## rhombohedral Al₃RuCa₂ (R-3m)
DFT-r2SCAN results
colour CIELAB (L*): 80
colour CIELAB (a*): -1
colour CIELAB (b*): 1
colour CIELAB (C*): 1

## monoclinic PtSO₄ (platinum(II) sulfate) (Cc)
r2SCAN+rVV10 results
electron mass within layers: 0.91 m_e
electron density of states mass: 4.1 m_e
effective density of conduction states at 300 K: 2.1e+20 per cm³
distance to the next conduction band: 0.00 eV
hole mass: 8.2 m_e
hole mass within layers: 5.9 m_e

## cubic Hf₄C₃N (Pm-3m)
DFT-r2SCAN results
interband ε2 (0.5 eV): 18
interband ε2 (0.75 eV): 17
interband ε2 (1 eV): 11
interband ε2 (1.25 eV): 7.6
interband ε2 (1.5 eV): 7.6
interband ε2 (2 eV): 8.4

## anhydrite (calcium sulfate), uniaxial strain ∥ [100]: +1.6%, transverse dimensions constant
HSE06+BSE results
binding energy of the lowest direct exciton: 1.539 eV
energy of the lowest bright exciton: 7.233 eV
refractive index at 589 nm with excitons: 1.704
measured: unstrained CaSO4 (anhydrite, Cmcm): refractive index = 1.57

## Ac2TcO5 (I4/m)
r2SCAN shifted to the HSE06 gap results
refractive index at long wavelengths: 2.35
electronic permittivity: 5.51
refractive index at 589 nm: 2.61
birefringence at long wavelengths: 0.129
birefringence at 589 nm: 0.061
onset of direct absorption at 1 per μm: 1.96 eV

## La2Y3Mg2 (Cmmm)
DFT-r2SCAN results
field gradient Vzz (La): -8.83 ×10²¹ V/m²
field gradient's asymmetry (La): 1
quadrupole coupling size (La): 44.0 MHz
highest NQR line (La): 8.41 MHz
field gradient Vzz (Mg): 0.24 ×10²¹ V/m²
field gradient's asymmetry (Mg): 0.28

## Cu2HgSnS4 (I-42m), Mg substituting for Hg, 1 in 4
DFT-PBEsol results
computed gap between filled and empty levels: 0.000 eV

## Y2FeCrO6 (P21/c), (211) surface
r2SCAN+U results
surface energy: 1.53 J/m²

## orthorhombic La₂TeO₆ (lanthanum orthotellurate) (P2₁2₁2₁)
DFT-r2SCAN results
formation energy: -2.74 eV per atom

## monoclinic ZnMg₃SeTe₃ (Cm)
MACE-MPA-0 (machine-learned potential) results
lowest optical phonon at the zone centre (negative if imaginary): 40.98 cm⁻¹

## orthorhombic Ba₂Sb₃ (Immm)
r2SCAN+rVV10 results
unscreened plasma energy of free electrons: 3.80 eV
least unscreened plasma energy over polarisations: 0.71 eV
lowest plasmon: 10.89 eV
sunlight absorbed by an opaque piece: 52 %
width of hyperbolic range: 0.45 eV

## cubic Al₁₂AuY₄ (Im-3m)
DFT-r2SCAN results
nearest neighbours (Au–Al): 2.61 Å
nearest neighbours (Al–Al): 2.77 Å
nearest neighbours (Y–Al): 3.06 Å

## orthorhombic Ga₃La₂Si (Pmm2)
DFT-r2SCAN results
states at the Fermi level per eV per atom of its element (La 5d): 0.73
states at the Fermi level per eV per atom of its element (La 4f): 0.063
states at the Fermi level per eV per atom of its element (Ga 4s): 0.008
states at the Fermi level per eV per atom of its element (Ga 4p): 0.15
states at the Fermi level per eV per atom of its element (Si 3p): 0.10

## monoclinic Ca₂N₂F (C2/c)
DFT-r2SCAN results
highest phonon frequency: 1248 cm-1
mean phonon frequency: 333 cm-1
Debye temperature of the mean phonon frequency: 638 K
widest phonon gap: 606 cm-1
zero point energy: 61.9 meV/atom
isochoric specific heat at 298 K: 0.788 J/(g K)

## tetragonal Ni₂PtPdGeSi (P4mm), [110] axis strained uniaxially by -1.6%
DFT-PBEsol results
lowest optical phonon at the zone centre (negative if imaginary): 91.76 cm⁻¹

## A15 Nb3Sn (Pm-3n), -1% uniaxial strain along [111]
MACE-MPA-0 (machine-learned potential) results
volume: 18.9 Å³ per atom
measured: unstrained Nb3Sn (Pm-3n): volume = 18.64 Å³/atom (diffraction)

## Li2TlAlSe4 (I-4)
r2SCAN+rVV10 results
hole mass (in the ab plane): 1.2 m_e
hole mass (along c): 0.99 m_e

## NiRh2 (I4/mmm)
DFT-HSE06 results
bulk modulus: 262 GPa

## Nb₂CSSe, neutral Vac_Nb center (6-fold site) in a sheet, supercell size: 35 atoms
DFT (LDA) results
remark: doubtful
work function: 5.58 eV

## Mg2Al2Se5 (P-3m1), at 300 K
r2SCAN+rVV10 results
lattice thermal conductivity (a): 8.4 W/(m K)
lattice thermal conductivity (b): 8.4 W/(m K)
lattice thermal conductivity (c): 1.1 W/(m K)

## rhombohedral Nb₂Se₅ (R-3m)
r2SCAN+rVV10 results
remark: the magnetic order is undecided
net magnetic moment: 0.06 μB per atom

## cubic AlGe₂S₄ (Fd-3m)
r2SCAN+rVV10 results
shear modulus: 19 GPa
Young's modulus: 52 GPa

## triclinic CoCuP₂O₇ (P1)
r2SCAN+U results
electron mass (at 11° from [01−1]): 4.9 m_e
electron mass (at 23° from [111]): 16 m_e

## trigonal MoAl₂La₃O₉ (P-3m1)
r2SCAN+U results
electrons per atom (filled shells, La 5d): 1.1
band centre from the valence band top (filled shells, La 5d): -4.61 eV
electrons per atom (filled shells, La 4f): 0.2
band centre from the valence band top (filled shells, La 4f): -3.49 eV
electrons per atom (filled shells, Al 3p): 0.6
band centre from the valence band top (filled shells, Al 3p): -5.92 eV

## rhombohedral Zn₃Pd₂ (R-3m)
DFT-r2SCAN results
permittivity at 633 nm (ε1): -11
permittivity at 633 nm (ε2): 14

## tetragonal Cr₃V₂ (I4/mmm)
MACE-MPA-0 (machine-learned potential) results
volume: 12.4 Å³ per atom

## monoclinic Sc₄CTe₂Se (P2/m)
DFT-r2SCAN results
remark: metallic, and in good metals electrons carry most of the heat
bulk over shear modulus: 1.51
longitudinal sound speed: 5.55 km/s
transverse sound speed: 3.29 km/s
mean sound speed: 3.64 km/s
Debye temperature: 395 K
minimum lattice thermal conductivity: 0.89 W/(m K)

## tetragonal Bi₂NiCa (P4/nmm)
r2SCAN+rVV10 results
quadrupole coupling size (Ni): 3.46 MHz
highest NQR line (Ni): 1.73 MHz

## Fm-3m Al(110) on Fd-3m ZnAl2O4(110)
r2SCAN+rVV10 with HSE06 band edges results
remark: this method failed a lab check: a barrier's change between two metals on one substrate
electron barrier: 2.38 eV
hole barrier: 3.65 eV

## monoclinic MoNb₃Ta (Cm)
DFT-r2SCAN results
permittivity at 633 nm (ε1): -3.7
permittivity at 633 nm (ε2): 23

## tetragonal MoTa₂O₆ (P4₂/mnm)
r2SCAN+U results
energy above hull: 80 meV/atom
density: 8.56 g/cm³
formation energy with spin-orbit coupling: -2.785 eV/atom

## GaVI4 (P2/m)
r2SCAN+U+rVV10 results
largest spin moment within a sphere: 2.60 μB